Crystal & Space group & experiment & Theory & Remark & E_form [eV per atom] \\
\hline
Cs₈Ga₂₇Sb₁₉ & R3, rhombohedral & - & r²SCAN+rVV10 & - & -0.37 \\
B₅P₂AsBi₂ & C2, monoclinic & - & r²SCAN+SOC & - & 0.21 \\
GdB2C2 & P4/mbm & - & r²SCAN & - & -0.51 \\
BaPtZn₂Si & I4mm, tetragonal & - & GGA-PBEsol & - & -0.50 \\
Ta₂Nb₄C₃P₃ & C2/c, monoclinic & - & r²SCAN & - & -0.88 \\
TlCu(SO4)(OH) & P21/m & - & r²SCAN+rVV10 & - & -1.25 \\
GaPO4 & I-4 & GaPO4 (trigonal, P3121): formation enthalpy = -1413 kJ/mol & r²SCAN & - & -2.31 \\
Be₂Zn₂TeSe₃ & Pm, monoclinic & - & GGA-PBEsol & - & -0.59 \\
Rb₂S & Pnma, orthorhombic & Rb2S (Fm-3m): formation enthalpy = -362 kJ/mol (298 K, thermochemical tables) & rev-vdW-DF2 & - & -1.09 \\
Cs₃BS₃ & P6₃/m, hexagonal & - & LDA & - & -1.13 \\
Zr₆IrIn₂ & P6̄2m, hexagonal & - & r²SCAN & - & -0.47 \\
TaGe & I4₁md, tetragonal & - & SevenNet-l3i5 (machine-learned potential) & doubtful: it relaxed to a cell whose proportions differ from the given one's by over 8% & -0.19 \\
Mg₂Zn₇V₆O₂₄ & I4̄, tetragonal & - & HSE & - & -2.15 \\
Pb₄CaTe₅ & I4/mmm, tetragonal & - & r²SCAN & - & -0.79 \\
Tl₂PbRuF₈ & P2/m, monoclinic & - & r²SCAN & - & -2.11 \\
InAl₃As₄ & P2/c, monoclinic & - & HSE & doubtful: it includes the strain energy of another functional's geometry & -0.22 \\